Calculated properties

1. cubic FeNi₃(100) covered by cubic TiN(100): r2SCAN+rVV10 work of separation (WoS) 2.81 J/m^2, minimum interfacial distance 1.96 Å, contact potential difference -1.81 eV
2. monoclinic Ca₂Sn₃Al in Cm, in the Ca₂Ga₃Al lattice: MACE-MPA-0 (machine-learned potential) (remark: without LO-TO splitting) top zone-centre optical mode 336 1/cm
3. monoclinic ScIn₂(BO₃)₃ in C2/c: r2SCAN volume 10.3 Å³/atom
4. Gd2Ti2O7 in Cmc21: r2SCAN 300 K effective density of valence-band states NV 3e+20 per cm³, splitting between the top valence band and the next same-spin band 0.04 eV, magnitude of the VBM offset between spin channels 0.18 eV
5. loellingite FeAs₂(010) covered by hexagonal BeO(10-10): r2SCAN+rVV10 work of separation (WoS) 0.35 J/m^2, minimum interfacial distance 2.51 Å, interface dipole potential step ΔV -0.09 eV
6. tetragonal C₄H₆HgN₈ in I4₁/a: r2SCAN+rVV10 D_calc 3.00 g/cm3
7. cubic GeTe(111) covered by orthorhombic IrGe(101): r2SCAN+rVV10 (remark: this method failed a lab check: work of separation) work of separation (WoS) 1.72 J/m^2
8. BaZnAl3 in I4mm: r2SCAN interband contribution to ε2 at 0.5 eV 47, interband contribution to ε2 at 0.75 eV 33, interband contribution to ε2 at 1 eV 22, interband contribution to ε2 at 1.25 eV 18, interband contribution to ε2 at 1.5 eV 19, interband contribution to ε2 at 2 eV 27
9. 2H-WS2 in P63/mmc, +2.25% shear strain between [11-20] and [0001]: r2SCAN+D3(BJ) calculated electronic band gap 1.12 eV; vs measured: unstrained WS2 (P63/mmc): band gap 1.49 eV (scanning tunnelling spectroscopy)
10. monoclinic NdSBr in P2₁/c: r2SCAN+rVV10 formation enthalpy -2.32 eV per atom
11. hexagonal SrCu in P6₃/mmc: r2SCAN+rVV10 vibrational contribution to the free energy at 50 K 19 meV atom⁻¹, vibrational contribution to the free energy at 100 K 13 meV atom⁻¹, vibrational contribution to the free energy at 200 K -15 meV atom⁻¹, vibrational contribution to the free energy at 298 K -54 meV atom⁻¹, vibrational contribution to the free energy at 600 K -218 meV atom⁻¹, vibrational contribution to the free energy at 1000 K -496 meV atom⁻¹
12. orthorhombic CoNi₂Pd₃ in Pmmn: r2SCAN calculated electronic band gap 0.00 eV
13. orthorhombic BiZrO₄ in Cmmm: r2SCAN interband contribution to ε2 at 0.5 eV 0.00, interband contribution to ε2 at 0.75 eV 0.00, interband contribution to ε2 at 1 eV 0.00, interband contribution to ε2 at 1.25 eV 0.00, interband contribution to ε2 at 1.5 eV 0.00, interband contribution to ε2 at 2 eV 0.02
14. InGaAlAs3 in P3m1, (11-20) surface, 6.2 Å film: PBEsol+D3(BJ) (remark: doubtful: it includes the strain energy of another functional's geometry) γ_surf 0.97 J/m^2
15. orthorhombic Cr₃C in Pnma, (010) surface, outermost layer Cr, subsurface CrC: r2SCAN γ_surf 2.58 J/m^2
16. triclinic Hf₂NbV₅S₁₂ in P1, +2.4% (001) biaxial strain: r2SCAN (remark: without LO-TO splitting) top zone-centre optical mode 423 1/cm